Computed values

Calculations on full-Heusler AsCo₂Mn with r²SCAN yield a modulus of rigidity of 80.3 GPa, a Young's modulus of elasticity of 212 GPa, a Poisson ratio (ν) of 0.32, a crystallographic density Dx of 8.72 g cm⁻³, a modulus of hydrostatic compression of 197 GPa and a universal anisotropy index A^U of 0.22.
Calculations on negative charge carriers (e⁻) in BiGaO₃ (bismuth gallium oxide) (R3c) with HSE06 with spin–orbit coupling yield a S at carrier concentration 1e+18 cm⁻³ and T = 600 K of -627 μV K⁻¹, a S at carrier concentration 1e+19 cm⁻³ and T = 600 K of -429 μV K⁻¹, a S at carrier concentration 1e+20 cm⁻³ and T = 600 K of -236 μV K⁻¹ and a S at carrier concentration 1e+21 cm⁻³ and T = 600 K of -81 μV K⁻¹.
With r²SCAN+rVV10, we obtain for CaEuPBr (R3m) an imaginary part of the interband dielectric function at 3 eV of 4.4 and an imaginary part of the interband dielectric function at 5 eV of 4.5.
With r²SCAN, we obtain for Hf2WZn (P4/mmm) a plasma frequency ωp of 4.68 eV, a root-mean-square Fermi velocity of 4.60 ×10⁵ m/s, a ρ·λ of 10.8 ×10⁻¹⁶ Ω m², a minimum plasma frequency of 3.68 eV, an ωp,max of 5.11 eV and a best-axis ρλ of 9.06 ×10⁻¹⁶ Ω m².
Calculations on WSi2O6 (C2/c) with r²SCAN+U (remark: One compound that might be among its lowest competing phases, W8O21 (from the Materials Project, space group Pbam, with 116 atoms in its primitive cell), went uncalculated, so the energy above the hull may be too low) yield a formation energy relative to the convex hull of 84 meV atom⁻¹.
With r²SCAN, we obtain for Ga₂GeLi₂S₆ (Fdd2) (remark: signs depend on the cell's orientation) a r51 Pockels coefficient of -2.35 pm/V, a r33 Pockels coefficient of 1.17 pm/V, a r13 Pockels coefficient of -1.12 pm/V, a r23 Pockels coefficient of 0.51 pm/V and a r42 Pockels coefficient of 0.45 pm/V.
Calculations on O₁₂Te₄V (P1) with HSE06 yield a highest V on-site moment magnitude within atom-centered spheres of 0.75 μ_B.
Calculations on AlSnS₂ (aluminum tin sulfide) (C2/c) with r²SCAN+rVV10 yield a computed lowest direct bandgap of 0.27 eV and a computed Eg^SOC of 0.18 eV.
Calculations on ScNpO₄ (scandium neptunium oxide) (Cmmm) with r²SCAN yield a computed electronic band gap of 1.02 eV.
With HSE06, we obtain for Hf-site Nb in MgHfN₂ (magnesium hafnium nitride) (I4₁/amd) (remark: further charges may be stable) a transition level ε(+1/0) measured from the VBM of 1.78 eV and a transition level ε(+1/0) measured down from the CBM of 0.00 eV.
Calculations on TaFeRh₂ intermetallic (P4/mmm) with r²SCAN yield a plasma frequency ωp of 4.83 eV, a root-mean-square Fermi velocity of 5.64 ×10⁵ m/s, a ρ·λ of 13.2 ×10⁻¹⁶ Ω m², a minimum plasma frequency of 4.64 eV, an ωp,max of 5.19 eV and a best-axis ρλ of 11.2 ×10⁻¹⁶ Ω m².
Calculations on KLaNiO₆W (P2₁/m) with HSE06 yield a computed lowest direct bandgap of 4.57 eV, a crystallographic density Dx of 6.96 g cm⁻³ and a decomposition energy (negative if stable) of 21 meV atom⁻¹.